Crystal  Symmetry  System  Method  Result  expt.
Y5Au2Sn  #140  -  r2SCAN  states at the Fermi level per eV per atom of its element (Y 4d) 1.15; states at the Fermi level per eV per atom of its element (Au 5d) 0.087; states at the Fermi level per eV per atom of its element (Sn 5s) 0.036; states at the Fermi level per eV per atom of its element (Sn 5p) 0.31  -
InSiS3  #162  at 300 K  r2SCAN+rVV10  frequency below which heat is carried (50%) 37 cm-1; frequency below which heat is carried (90%) 81 cm-1  -
BaMg7Zn5  #44  -  r2SCAN  plasma frequency 4.21 eV; rms Fermi velocity 6.43 ×10⁵ m/s; resistivity times mean free path 19.3 ×10⁻¹⁶ Ω m²; lowest plasma frequency 3.57 eV; highest plasma frequency 5.21 eV; resistivity times mean free path along best axis 13.4 ×10⁻¹⁶ Ω m²  -
rock-salt MgSe  Fm-3m  -  HSE06  volume 20.4 Å³/atom  -
Ti2PtNiGe2  #160  -  PBEsol  hole mass (harmonic mean over directions) 1.028 m_e; shear modulus (Hill average) 73.43 GPa; Young's modulus (Hill average) 191.4 GPa; elastic constant C11 263.3 GPa; elastic constant C12 115.0 GPa  -
epsilon-FeSi  #198  +3% uniaxial strain along [110]  HSE06  calculated smallest direct gap 1.503 eV; energy relative to the unstrained cell 12.41 meV/atom; uniaxial stress, positive in tension 12.45 GPa  unstrained FeSi (cubic FeSi (B20), P213): smallest direct gap = 0.07 eV (single crystal, 7 K, spectroscopic ellipsometry)
Y3RhAu2In3  #189  -  r2SCAN  resistivity times mean free path along worst axis 34.3 ×10⁻¹⁶ Ω m²  -
La2PtAl6Ge4  #166  -  r2SCAN  volume 21.2 Å³/atom  -